crystal	space group	system	experimental value	theory	result
Hf2Co6B	Fm-3m	-1.5% biaxial strain in the (001) plane	-	PBEsol+DMFT	electronic heat capacity coefficient γ 32.157 mJ/(mol K²)
NbAlN$_2$ (niobium aluminum nitride)	I4$_1$/amd	-	-	PBEsol+DMFT	electronic heat capacity coefficient γ 2.420 mJ/(mol K²)
Zr-Ga-Al compound Zr$_6$Ga$_2$Al	P-62m	-	-	r2SCAN meta-GGA	energy above hull 59 meV/atom; cohesive energy 5.25 eV/atom; states at Fermi level 0.72 per eV per atom; unenhanced Sommerfeld coefficient 15.21 mJ/(mol K²); density 6.27 g/cm³
Ta$_3$MoS$_8$ (tantalum molybdenum sulfide)	Cm	-	-	r2SCAN+rVV10	energy above hull 7 meV/atom; cohesive energy 5.79 eV/atom; states at Fermi level 0.23 per eV per atom; unenhanced Sommerfeld coefficient 6.5 mJ/(mol K²); density 6.47 g/cm³; formation energy with spin-orbit coupling -1.145 eV/atom
MnCrIr2	P2/m	-	-	PBEsol+DMFT	electronic heat capacity coefficient γ 11.592 mJ/(mol K²)
In-Pd-Ga-Al compound In$_4$Pd$_2$GaAl	P-6m2	-	-	PBEsol+DMFT	electronic heat capacity coefficient γ 7.416 mJ/(mol K²)
Nb$_3$Co$_3$C (niobium cobalt carbide)	Fd-3m	-	-	r2SCAN meta-GGA	energy above hull 36 meV/atom; cohesive energy 6.12 eV/atom; states at Fermi level 0.83 per eV per atom; unenhanced Sommerfeld coefficient 13.79 mJ/(mol K²); density 8.44 g/cm³
Mn8Ge	I4/mmm	-	-	PBEsol+DMFT	electronic heat capacity coefficient γ 53.478 mJ/(mol K²)
Sc-Co-Cu compound Sc$_3$CoCu$_2$	P4/mmm	(110) surface plane, 8.9-Å-thick slab	-	PBEsol+DMFT	electronic heat capacity coefficient γ 13.782 mJ/(mol K²)
Mo-Co-Ni compound MoCoNi$_2$	P4/mmm	-	-	PBEsol+DMFT	electronic heat capacity coefficient γ 19.684 mJ/(mol K²)
V-Fe compound VFe$_3$	Fm-3m	-	-	r2SCAN meta-GGA	energy above hull 12 meV/atom; cohesive energy 4.77 eV/atom; states at Fermi level 0.49 per eV per atom; unenhanced Sommerfeld coefficient 4.64 mJ/(mol K²); density 7.50 g/cm³
Mg2HfO4	C2/m	-	-	r2SCAN meta-GGA	volume at 300 K 12.90 Å³/atom; density at 300 K 5.35 g/cm³; static bulk modulus 141 GPa; bulk modulus at 0 K 137 GPa; bulk modulus at 300 K 136 GPa; heat capacity at constant pressure at 300 K 131.6 J/(mol K)
Zr-Pd-Pt compound ZrPd$_6$Pt$_2$	P4$_2$/mnm	-	-	r2SCAN meta-GGA	energy above hull 0.0 meV/atom; cohesive energy 5.11 eV/atom; states at Fermi level 0.97 per eV per atom; unenhanced Sommerfeld coefficient 20.70 mJ/(mol K²); density 13.33 g/cm³; formation energy with spin-orbit coupling -0.473 eV/atom
Nb-Re compound Nb$_8$Re	I4/mmm	pressure: 16 GPa	-	PBEsol+DMFT	electronic heat capacity coefficient γ 23.454 mJ/(mol K²)
Mn-Rh compound Mn$_3$Rh	Pm-3m	-	-	PBEsol+DMFT	electronic heat capacity coefficient γ 36.328 mJ/(mol K²)
LaFe2Ge2	I4/mmm	-	Sommerfeld coefficient = 36 mJ/(mol K²) (from the heat capacity)	r2SCAN meta-GGA	energy above hull 43 meV/atom; cohesive energy 4.64 eV/atom; states at Fermi level 0.55 per eV per atom; unenhanced Sommerfeld coefficient 6.50 mJ/(mol K²); density 7.18 g/cm³